First-principles data

crystal; space group; functional; mass enhancement by DMFT; electronic heat capacity coefficient γ by DMFT, per formula unit [mJ/(mol K²)]; largest instantaneous local moment along one axis by DMFT [μB]; paramagnet's largest lasting local moment along one axis by DMFT [μB]; paramagnet's gap by DMFT [eV]; measured
rhombohedral perovskite LaNiO3; -; PBEsol+DMFT at 600 K, paramagnetic; 2.8; 11.4; 1.37; 0.6; 0.0; Sommerfeld coefficient = 11.7 mJ/(mol K²) (on a single crystal), band gap = 0 eV (a metal, no gap)
tetragonal bilayer strontium ruthenate; -; PBEsol+DMFT at 600 K, paramagnetic; 2.8; 63.0; 1.85; 1.2; 0.0; Sr3Ru2O7 (Ccce): Sommerfeld coefficient = 220 mJ/(mol K²) (specific heat)
layered perovskite Sr2MoO4; -; PBEsol+DMFT at 600 K, paramagnetic; 2.2; 15.1; 1.89; 1.0; 0.0; Sommerfeld coefficient = 11.97 mJ/(mol K²) (below 10 K, by heat-pulse calorimetry, on a polycrystal), band gap = 0 eV (a metal, no gap)
layered perovskite distrontium ruthenate; I4/mmm; PBEsol+DMFT at 600 K, paramagnetic; 2.2; 21.1; 1.79; 1.0; 0.0; Sommerfeld coefficient = 38.01 mJ/(mol K²) (normal state)